r²SCAN+rVV10 run on triclinic C₁₀H₉ClN₄S in P1̄, #2 finished: shortest C–Cl distance = 1.73 Å
r²SCAN shifted to the HSE06 gap run on orthorhombic Pr₂NCl₃ in Ibam, #72 (remark: 4f levels left out) finished: threshold energy for direct absorption of 1 per micrometer = 4.52 eV, theoretical absorption threshold measured from the band-gap energy = 0.10 eV, threshold energy for direct absorption of 10 per micrometer = 4.78 eV, direct absorption coefficient at 589 nm = 0.00 per μm, ideal solar cell efficiency for a 0.5 μm thick absorber with direct absorption only = 0.0 %
r²SCAN+U run on monoclinic Mn₂Sr₂BaSi₄O₁₄ in C2, #5 finished: magnetic ordering temperature in the mean-field approximation = 119 K, θCW = 119 K, magnon bandwidth = 32 meV
r2SCAN run on Sr3PtIn3Ge2 in P-62m finished: average volume of strontium atoms by Bader partitioning = 19.2 Å^3, average volume of platinum atoms by Bader partitioning = 29.7 Å^3, average volume of indium atoms by Bader partitioning = 25.2 Å^3, average volume of germanium atoms by Bader partitioning = 32.4 Å^3
r2SCAN run on monoclinic MgLi₄Ge₂S₇ in Cc, #9 finished: number of electrons in occupied 4s states per Ge atom = 1.2, occupied Ge 4s band center relative to the valence band maximum = -9.51 eV, number of electrons in occupied 4p states per Ge atom = 2.2, number of electrons in occupied 3p states per S atom = 4.9, occupied S 3p band center relative to the valence band maximum = -1.64 eV
r²SCAN+rVV10 run on Ag2CuPdCl6 in P1 finished: ΔE_hull = 44 meV/atom, atomisation energy per atom = 2.96 eV per atom, density ρ = 4.45 g/cm^3
r2SCAN run on double perovskite SnMgLa₂O₆, for T = 300 K finished: grain-interior phonon thermal conductivity parallel to a at 100 nm grain size = 3.0 W/mK, κL along b in a single 100 nm grain = 2.6 W/mK, c-axis lattice thermal conductivity of a single 100 nm grain = 2.9 W/mK
HISS+SOC run on rhombohedral VTa₂C₂(112̄0) slab in R3̄m, #166, d_slab = 6.1 Å finished: theoretical bandgap = 0.00 eV
PBEsol run on rhombohedral ordered Cd₀.₂Hg₀.₄Zn₀.₄Te in R3m, #160, constrained to the MgHg₂Zn₂Te₅ lattice finished: frequency of the lowest Γ-point optical mode (negative values denote imaginary frequencies) = 18.07 cm⁻¹
r²SCAN+DMFT at 600 K with a fixed double counting run on monoclinic V₂ZrSc₆YLi₂N₁₁ in Pm, #6, double counting: fixed, bands: r2scan, kelvin: 600 finished: proportion of states on the magnetic ions at the poorer edge of the DMFT band gap, defined as 0 if the gap is absent or set by a broad band = 0.00 %
LDA run on Zr4PtGa in I422 finished: N(E) within ~0.2 eV of EF = 1.071 states/eV per atom
r²SCAN+rVV10 run on triclinic C₁₂H₉CdN₃O₄ in P1̄, #2 finished: principal component of the electric field gradient at the cadmium site = 12.0 ×10²¹ V/m², ηQ(Cd) = 0.51
r2SCAN run on tetragonal Ag₂RhMg in P4/mmm, #123 finished: average Mg Bader charge = 1.59 e, average Rh Bader charge = -0.88 e, average Ag Bader charge = -0.36 e
r²SCAN+rVV10 run on Fm-3m Ag(111) on Fm-3m CdF2(111), fit 2 finished: smallest cross-interface atomic separation = 2.43 Å, dipole-induced potential shift at the interface = -0.323 eV
r²SCAN+rVV10 run on trigonal Cd₃Te₂S in P3m1, #156 finished: second-order elastic constant C11 = 69.8 GPa, second-order elastic constant C12 = 36.4 GPa, second-order elastic constant C13 = 33.5 GPa, second-order elastic constant C33 = 76.9 GPa, second-order elastic constant C44 = 11.7 GPa, second-order elastic constant C14 = -5.9 GPa
r2SCAN run on tetragonal Cu₂RhTi in I4/mmm, #139 finished: shear modulus G = 62.3 GPa, E = 168 GPa, ν = 0.35, density ρ = 8.89 g/cm^3, bulk modulus (K) = 188 GPa, elastic anisotropy (universal index) = 1.4
r2SCAN run on cubic SnAuLa in F4̄3m, #216, for T = 600 K finished: median phonon MFP for thermal transport = 28 nm, median velocity of the phonons responsible for heat conduction = 1.8 km/s, median relaxation time of heat-carrying phonons = 10 ps
r²SCAN+U run on SrMnO(BO3) in Pnma finished: ∂Eg/∂p = 0.9 meV/GPa, theoretical volumetric deformation potential of the energy gap = -0.10 eV, theoretical change in the smallest direct energy gap per unit volumetric strain = -0.63 eV, volume scaling exponent of the magnetic moment = 0.15, bulk modulus (K) = 112 GPa
revPBE run on triclinic Ba₆Al₄B₁₄O₃₃ in P1̄, #2 finished: cell volume per atom = 13.4 Å^3/atom [lab value: volume 12.44 Å³/atom (290 K, diffraction)]
LDA run on rhombohedral AsSeBr in R3m, #160 finished: ΔHf = -0.43 eV per atom
r2SCAN run on ScMg2Ir in Cmcm finished: second-order elastic constant C44 = 32.8 GPa, second-order elastic constant C55 = 53.7 GPa, second-order elastic constant C66 = 47.7 GPa
r²SCAN+rVV10 run on rhombohedral UAc₂TlS₆ in R3, #146 finished: mh* (ab plane) = 1.4 m_0, mh* (∥ c) = 3.6 m_0
the study of a defect in DD-RSH-CAM (with r²SCAN's lattice and size correction) run on orthorhombic AlLuO₃ in Pnma, #62, O-site vacancy finished: DD-RSH-CAM depth of the anion-vacancy donor level below the CBM = 3.98 eV, DD-RSH-CAM acceptor transition level of the defect relative to the valence band maximum = 8.07 eV, min(ET − EV, EC − ET) for the deepest defect level in DD-RSH-CAM = 4.39 eV
r2SCAN run on cubic NbPa₃K₄O₁₂ in Im3̄m, #229 finished: theoretical electronic band gap Eg with SOC included = 3.19 eV
r2SCAN run on monoclinic Pt₂BaSbAs in P2₁/m, #11 finished: average Ba Bader charge = 1.32 e, average Pt Bader charge = -0.78 e, average Sb Bader charge = 0.31 e, average As Bader charge = -0.07 e
r²SCAN+rVV10 run on rhombohedral YLaTeS in R3m, #160 finished: shear modulus G = 42.6 GPa, E = 108 GPa, ν = 0.26, density ρ = 5.95 g/cm^3, bulk modulus (K) = 74.9 GPa, elastic anisotropy (universal index) = 0.57
r²SCAN+rVV10 run on Na2MnTe2 in Ibam finished: electron density-of-states effective mass = 1.0 m_0, effective density of states at the conduction band edge at 300 K = 2.6e+19 per cm³, energy of the next same-spin conduction band above the lowest conduction band = 0.12 eV, mh = 2.5 m_0, valence-band density-of-states effective mass = 4.9 m_0, effective density of states for holes at T = 300 K = 2.7e+20 per cm³
r2SCAN run on Y2HfRh3 in P-3m1 finished: bulk modulus B = 136 GPa
r2SCAN run on tetragonal W₃TaHf₄Si₄ in I4̄2m, #121, -2.25% equibiaxial strain in (001) finished: cell volume per atom = 16.4 Å^3/atom
r2SCAN run on rhombohedral Zn₆CuPd in R3̄m, #166 finished: plasma frequency = 8.62 eV, √⟨v_F²⟩ = 13.4 ×10⁵ m/s, resistivity–mean free path product (ρλ) = 8.99 ×10⁻¹⁶ Ω m², smallest principal plasma frequency = 8.23 eV, ωp,max = 8.81 eV, product of bulk resistivity and mean free path (ρ0λ) along the optimal axis = 8.60 ×10⁻¹⁶ Ω m²
r²SCAN+rVV10 with HSE06 band edges run on triclinic C₂₀H₁₀F₂N₂O₂ in P1̄, #2, H-site vacancy, Wyck. 2i, x/a = 0.11, y/b = 0.28, z/c = 0.38 (remark: further charges may be stable) finished: ZPL position for hole capture by a center of charge -1 = 2.89 eV, lattice reorganization energy λ (h⁺ capture, initial q = -1) = 0.56 eV, mean energy of the phonons coupled to hole capture by a centre of charge -1 = 108 meV, classical NMP hole-capture barrier (initial charge state -1) = 2.44 eV, Eem (radiative h⁺ capture, initial charge -1) = 2.33 eV, PL band width W(300 K) for hole capture by the -1 state = 0.59 eV
r2SCAN run on monoclinic HfMg₂O₄ in C2/m, #12 finished: rms vibrational amplitude of O in the a direction at 298 K = 0.080 Å, rms displacement of O along the b axis at 298 K = 0.072 Å, root-mean-square displacement of oxygen along the c axis at 298 K = 0.077 Å